Q: What does r2SCAN+rVV10 give for 1T-niobium(IV) selenide in P-3m1, trigonal?
A: The dω_max/dP is 3.0 cm-1/GPa, the Grueneisen coefficient of the highest-lying vibrational mode is 0.36, the lowest Grüneisen parameter among modes from 50 cm-1 upward is 0.36 and the bulk modulus is 37 GPa.
Experimentally, NbSe2 (P63/mmc) has a bulk modulus of 41 GPa.

Task: estimate the r2SCAN result for Li2Sr4Si4ON8 in P4/mnc.
Answer: magnitude of CQ(O) 1.09 MHz and highest ν_NQR(O) 0.326 MHz

Q: What does r2SCAN+SOC give for TlPbYCl6 in P-31c, trigonal?
A: The valence-band spin splitting is 0.00 meV, the coefficient α of the SOC-induced valence-band spin splitting is 0.00 eV Å, the conduction-electron spin splitting is 0.00 meV and the spin-splitting coefficient α for conduction electrons is 0.00 eV Å.

Q: What does r2SCAN give for Sc3Ir3Ge2B in P-62m, hexagonal?
A: The σ_abs/V for a small spherical nanoparticle in water at λ = 400–700 nm is 17 μm²/μm³ and the σ_abs/V for a small spherical nanoparticle in water at λ = 700–1350 nm is 2.5 μm²/μm³.

Q: What does r2SCAN+rVV10 give for KTlRuCl6 in C2, monoclinic?
A: The m*h (19° off [101]) is 2.9 m₀, the mh* (∥ b) is 6.8 m₀ and the m*h (8° off [10−1]) is 22 m₀.

Q: What does r2SCAN and r2SCAN+rVV10 give for TbAg(C2O4)(SO4)·H2O in C2/m (remark: has imaginary modes)?
A: The ε∞ is 2.86, the optical index n is 1.69, the refractive index anisotropy (Δn) is 0.076, the R (below Eg) is 0.066, the electronic polarizability αe is 17.2 Å³ per formula unit and the highest polar LO phonon frequency is 3749 cm⁻¹.

Q: What does r2SCAN give for CaCuSi in P63/mmc, hexagonal?
A: The bulk modulus B is 69 GPa.

Q: What does PBEsol with the coupling to phonons give for Th3C2O in Immm?
A: The electronic specific heat coefficient γ is 9.11 mJ/(mol K²).

Q: What does HSE06 give for chalcopyrite AgGaS2 in I-42d (-1.6% biaxial strain in the (110) plane)?
A: The theoretical band gap is 2.33 eV.
In the lab, unstrained AgGaS2 (I-42d) shows a band gap of 2.62 eV (298 K).

Task: estimate the PBEsol result for AgTaCu2 in P-6m2.
Answer: lowest Γ-point phonon frequency excluding acoustic modes (imaginary reported as negative) 56.69 cm⁻¹, ab-plane electron-phonon resistivity at 300 K 21.34 μΩ·cm, phonon-limited resistivity along the c axis at 300 K 36.31 μΩ·cm, electron-phonon coupling constant λ 0.823 and electron mean free path (EMFP) at 300 K 4.607 nm

Task: estimate the r2SCAN result for Hf4ON in P21/c, monoclinic.
Answer: average interband ε₂ between 800 and 2500 nm 27

Task: estimate the r2SCAN result for Hf2CoIr2NiAl2 in P-4m2, tetragonal.
Answer: average DOS within approximately ±0.2 eV of the Fermi level 0.414 states/eV per atom, spin polarization ratio near the Fermi energy 32.89 %, isotropic shear modulus μ (Hill approximation) 73.77 GPa, polycrystalline Young's modulus (Hill) 197.0 GPa, elastic stiffness constant C11 318.4 GPa and elastic stiffness constant C12 113.7 GPa

Q: What does r2SCAN+rVV10 give for BaMo3Te3 in P63/m, hexagonal?
A: The density of states at the Fermi energy including spin-orbit interaction is 0.42 per eV per atom.

Task: estimate the HSE06 result for Pb2US4Br in C2/m, monoclinic.
Answer: theoretical direct band gap 1.76 eV

Task: estimate the r2SCAN result for La2CuAl2 in C2/m.
Answer: optical reflectivity R at 450 nm 60 %, optical reflectivity R at 550 nm 60 %, optical reflectivity R at 633 nm 59 % and optical reflectivity R at 650 nm 60 %

Q: What does r2SCAN give for Hf2N2Se in P-3m1, trigonal?
A: The vibrational free energy at 50 K is 57 meV/atom, the vibrational free energy at 100 K is 55 meV/atom, the vibrational free energy at 200 K is 42 meV/atom, the vibrational free energy at 298 K is 21 meV/atom, the vibrational free energy at 600 K is -81 meV/atom and the vibrational free energy at 1000 K is -272 meV/atom.

Task: estimate the r2SCAN result for Li2CdGeO4 in Pmn21.
Answer: cell volume per atom 11.6 Å3/atom
In experiments on Li2CdGeO4 (Pmn21), the volume is 11.65 Å³/atom (diffraction).

Q: What does r2SCAN give for Ca2Pt2Cd(101) surface in Immm, orthorhombic (top layer half a layer of Cd, then Ca)?
A: The work function φ is 3.09 eV.

Q: What does r2SCAN give for Sc5Ru4Au in P4/mmm, tetragonal?
A: The bare conduction-electron plasma energy Ep is 5.29 eV, the lowest principal unscreened plasma frequency is 4.93 eV, the first (lowest) plasmon energy is 11.41 eV, the solar absorptance of an opaque sample is 41 %, the visible transmittance T_vis at a film thickness of 10 nm is 32 % and the energy width ΔE of the hyperbolic window is 0.00 eV.

Q: What does r2SCAN give for HfZrO4 in I41md (at 300 K)?
A: The a-axis phonon thermal conductivity κph is 13 W m⁻¹ K⁻¹, the lattice thermal conductivity κl in the b direction is 13 W m⁻¹ K⁻¹ and the lattice thermal conductivity κl in the c direction is 19 W m⁻¹ K⁻¹.

Task: estimate the HISS result for Al8P5As3 in Pm.
Answer: theoretical band gap 2.36 eV

Task: estimate the HSE06+SOC result for electrons in Mg2Ta2O7 in P-1, triclinic.
Answer: thermopower at 900 K for a doping level of 1e+18 cm⁻³ -768 μV K⁻¹, thermopower at 900 K for a doping level of 1e+19 cm⁻³ -569 μV K⁻¹, thermopower at 900 K for a doping level of 1e+20 cm⁻³ -372 μV K⁻¹ and thermopower at 900 K for a doping level of 1e+21 cm⁻³ -181 μV K⁻¹

Q: What does r2SCAN give for the (170) surface of VCoB3 in Cmcm (no spin)?
A: The work function φ is 4.87 eV.

Task: estimate the r2SCAN result for Ba3Cu2Ga9 in Immm, orthorhombic.
Answer: ε1 at 633 nm -3.1 and ε2 at 633 nm 30